DFT results

Compound  Symmetry  Case  Method  Remark  Result  measured
Fe5Rh  Cmmm  -  r2SCAN  -  interband contribution to ε2 at 0.5 eV 99; interband contribution to ε2 at 0.75 eV 52; interband contribution to ε2 at 1 eV 34; interband contribution to ε2 at 1.25 eV 27; interband contribution to ε2 at 1.5 eV 25; interband contribution to ε2 at 2 eV 22  -
Ag2Sb2Sr  P4/nmm  -  r²SCAN+rVV10  -  DOS(EF) 0.25 per eV per atom  -
CrO6ScV2  P1  -  r²SCAN+U  -  mean Sc Bader volume 8.4 Å³; mean Cr Bader volume 7.9 Å³; mean V Bader volume 8.0 Å³; mean O Bader volume 12.0 Å³  -
As6Be5MgSr3  P31m  -  r²SCANh  -  theoretical lowest direct bandgap 2.24 eV; theoretical band gap with SOC 1.37 eV; calculated density 4.30 g/cm³; energy above the convex hull of competing phases 43 meV/atom  -
chalcopyrite BeP2Sn  -  free carriers (electrons)  HSE06 with spin–orbit coupling  -  peak relaxation-time-normalized power factor at room temperature 11 ×10¹⁰ W/(m K² s); peak relaxation-time-normalized power factor at 600 K 38 ×10¹⁰ W/(m K² s); peak relaxation-time-normalized power factor at 900 K 78 ×10¹⁰ W/(m K² s)  -
wurtzite BeO  -  beryllium divacancy  HSE06  v_Be–v_Be(+1) can rearrange into a lower defect; the host may rearrange around v_Be–v_Be(+1); v_Be–v_Be can rearrange into a lower defect  (1+/0) level relative to the valence band maximum 1.17 eV; (1+/0) level's depth below the conduction band minimum 8.40 eV  -
beta-Bi2O11Ti4  -  under biaxial strain of -2% in the (001) plane  HSE06  -  d_max from Bi to its first coordination shell 2.428 Å; strain perpendicular to the (001) plane 1.982 %  -
MnAuIn  I4mm  -  PBEsol  -  V/N 17.3 Å3/atom  -
Rb2Ag2PuTe4  C2/m  -  r²SCAN+rVV10  -  E_hull 0.0 meV/atom; atomisation energy per atom 3.36 eV per atom; calculated density 6.38 g/cm³; formation energy E_f calculated with spin–orbit coupling (SOC) -0.944 eV per atom  -
ordered Mg0.5Zn0.5S0.25Se0.75  P-421m  -  WC  -  lowest photon energy hν with α ≥ 10 μm⁻¹ 3.166 eV; optical reflectivity at a wavelength of 589 nm 23.38 %; refractive index at 589 nm 2.862; Im(ñ) at 589 nm 0.165; refractive index at 193 nm 2.147; Im(ñ) at 193 nm 1.827  -
MnNiO6Y2  C2/m  -  r²SCAN+U  -  Curie temperature (Tc) 170 K; mean-field transition temperature TMF 247 K; paramagnetic Curie–Weiss temperature 231 K; magnon bandwidth 114 meV; spin stiffness D 97 meV Å²; exchange stiffness coefficient 1.8 pJ/m  MnNiO6Y2 (P21/c): Curie temperature = 81 K (from the magnetisation's slope with temperature, on a polycrystal), Curie-Weiss temperature = 84 K (by magnetic susceptibility, on a polycrystal)
BaZnPF  P4/nmm  -  r²SCAN with spin–orbit coupling  -  energy separation of the spin-split valence bands 0.00 meV; valence-band spin-splitting coefficient α 0.00 eV Å; spin splitting of the conduction band 0.00 meV; spin-splitting strength α in the conduction band 0.00 eV Å  -